Calculated properties

| Crystal | Space group | System | Method | Volume per atom [Å³/atom] | observed |
|---|---|---|---|---|---|
| C15 CaIr2 | Fd-3m | - | r2SCAN | 17.8 | - |
| Li4Zn(NH2)6 | C222_1 | - | r2SCAN | 8.2 | - |
| C16H14N4O3S | P-1 | - | r2SCAN+rVV10 | 9.6 | - |
| Sr2Pd5P2 | P4/mmm | - | r2SCAN | 17.9 | - |
| MgTi4N5 | Immm | - | r2SCAN | 9.5 | - |
| diamond cubic Si | Fd-3m | - | r2SCAN | 20.2 | volume 20.02 Å³/atom (300 K, diffraction) |
| Ta5Co4P4 | I4/m | - | r2SCAN | 13.1 | - |
| 36H-SiC | - | -0.5% biaxial strain in the (0001) plane | PBEsol | 10.2 | unstrained SiC (P3m1): volume 10.33 Å³/atom (diffraction) |
| C19H14Cl2N2O | P-1 | - | r2SCAN+rVV10 | 10.1 | - |
| ZrTi3Si4 | Cm | +2% uniaxial strain along [100] | WC | 15.6 | - |
| HfIrSn | Pnma | - | r2SCAN | 19.3 | - |
| AgHgF2 | I4/mmm | - | r2SCAN | 16.1 | - |
| KAg2VO4 | I-42m | - | r2SCAN0 | 15.3 | - |
| Sc5InN6 | P2/m | - | HSE06 | 11.5 | - |
| Na6Si3OS8 | P2_1/c | - | r2SCAN | 21.8 | - |
| CuIr2O5 | Pmma | - | r2SCAN | 11.0 | - |